tetragonal Rb2PBr5 (I4mm, no. 107) by PBEsol → formation energy -1.2 eV/atom
tetragonal CsK2Ga9 (I-4m2, no. 119) by r²SCAN → electron mass (in the ab plane) 0.51 m_e, electron mass (along c) 0.44 m_e
monoclinic Li4CrO5 (C2/c, no. 15) by r²SCAN → hole mass (at 20° from a) 1.3 m_e, hole mass (along b) 4.5 m_e, hole mass (at 20° from the normal to the ab plane) 6.8 m_e
orthorhombic AlSb3O6 (Cmc2_1, no. 36) by r2SCANh → formation energy -1.7 eV/atom
tetragonal CaLa2CoSn (P4/mmm, no. 123) by r²SCAN → nearest neighbours (La–Co) 2.58 Å, nearest neighbours (Ca–Co) 2.71 Å, nearest neighbours (Ca–Sn) 3.64 Å
MoPt2-type CrNi2 by r²SCAN → quadrupole coupling size (Ni) 5.61 MHz, highest NQR line (Ni) 3.06 MHz
rhombohedral Ca2LaAg2Al7 (R-3m, no. 166) by r²SCAN → reflectance (450 nm) 55 %, reflectance (550 nm) 60 %, reflectance (633 nm) 59 %, reflectance (650 nm) 59 %
monoclinic La4Al2O9 (P2_1/c, no. 14) by HSE06 → theoretical least direct gap 5.84 eV, theoretical band gap with spin-orbit coupling 5.83 eV
KBH4 (P42/nmc), Ca on K's site by r2SCAN with HSE06 band edges (remark: further charges may be stable) → zero phonon line (hole capture at charge 0) 5.84 eV, relaxation energy (hole capture at charge 0) 0.68 eV, mean phonon energy (hole capture at charge 0) 80 meV, lower bound on the Huang Rhys factor (hole capture at charge 0) 8.5, classical barrier to nonradiative capture (hole capture at charge 0) 9.77 eV, emission peak if radiative (hole capture at charge 0) 5.16 eV
c-BN, [110], [001] shear strain component = +0.75% by AK13 → theoretical smallest direct gap 9.351 eV [measured: BN (hexagonal (layered), P63/mmc): smallest direct gap = 6.42 eV (film, 300 K, photocurrent excitation spectroscopy)]
rhombohedral Sc4Co2RhGa (R-3m, no. 166) by r²SCAN → states at the Fermi level 0.27 per eV per atom
orthorhombic CdZnS2 (Pmc2_1, no. 26), Cd vacancy (V_Cd) by r2SCAN with HSE06 band edges (remark: further charges may be stable) → zero phonon line (electron capture at charge -1) 1.45 eV, relaxation energy (electron capture at charge -1) 0.33 eV, mean phonon energy (electron capture at charge -1) 23 meV, lower bound on the Huang Rhys factor (electron capture at charge -1) 14.4, classical barrier to nonradiative capture (electron capture at charge -1) 0.95 eV, emission peak if radiative (electron capture at charge -1) 1.12 eV
tetragonal La4Ni4Bi3Sb5 (P-4m2, no. 115) by r2SCAN+rVV10 → band centre from the Fermi level (filled shells, Sb 5p) -3.08 eV
Y2MgPd4Ga3 (P-4m2) by r²SCAN → reflectance (450 nm) 36 %, reflectance (550 nm) 58 %, reflectance (633 nm) 67 %, reflectance (650 nm) 68 %
monoclinic Co3Pd4 (C2/m, no. 12) by r²SCAN → volume 14 Å³/atom
rhombohedral Mo2Si3C5 (R3m, no. 160), -1.5% [0001] uniaxial strain, lateral dimensions fixed by HISS → theoretical band gap 0.0 eV
tetragonal TaAs (I4_1md, no. 109), isolated Zr solute atom by r²SCAN (remark: it replaces Ta; with a chemical potential of -0.93 eV for the replaced atom) → heat of solution from its element -1.93 eV
Sc4TiCo5 (P4/mmm) by r²SCAN → absorption of a small sphere in water (400 to 700 nm) 10 μm²/μm³, absorption of a small sphere in water (700 to 1350 nm) 7.0 μm²/μm³
orthorhombic ScZrAu6 (Pmm2, no. 25) by r²SCAN (remark: metallic, and in good metals electrons carry most of the heat) → bulk over shear modulus 3.20, longitudinal sound speed 3.71 km/s, transverse sound speed 1.74 km/s, mean sound speed 1.96 km/s, Debye temperature 222 K, minimum lattice thermal conductivity 0.58 W/(m K)
monoclinic C20H12Ag2O4 (C2/c, no. 15) by r2SCAN+rVV10 → energy above hull 230 meV/atom, cohesive energy 5.40 eV/atom, density 2.27 g/cm³
lead-tin yellow type I (Pb2SnO4) (P4_2/mbc, no. 135), start: r²SCAN by G₀W₀@r2SCAN → least direct gap by G0W0 from r2SCAN 3.90 eV, excess of the least direct gap over the band gap by G0W0 from r2SCAN 0.08 eV
tetragonal Nb4ZnGa (P4/mcc, no. 124) by r²SCAN → electrons per atom (filled shells, Nb 4d) 4.3, band centre from the Fermi level (filled shells, Nb 4d) -1.80 eV, electrons per atom (filled shells, Zn 3d) 9.9, band centre from the Fermi level (filled shells, Zn 3d) -7.25 eV, electrons per atom (filled shells, Ga 4s) 1.0, band centre from the Fermi level (filled shells, Ga 4s) -7.07 eV
ε1-Cu3Ge (Pmmn, no. 59), +1% (010) biaxial strain by PBEsol → volume 12 Å³/atom
hexagonal ScRuP (P-62m, no. 189) by r²SCAN → shear modulus 109 GPa, Young's modulus 275 GPa, Poisson ratio 0.25, density 6.58 g/cm³, hydrostatic bulk modulus 186 GPa, universal anisotropy index 0.02